Task: estimate the a Pourbaix diagram (r2SCAN, with tabulated energies of ions and oxides) result for ThB2O5 [P3121] (pH: 7).
Answer: driving force to decompose in water at pH 7 and 1.23 V 0.09 eV per atom, share of its atoms other than O and H that dissolve or leave as gas at pH 7 and 1.23 V 67 % and volume of the solids with oxygen that it turns into at pH 7 and 1.23 V, over its own 0.6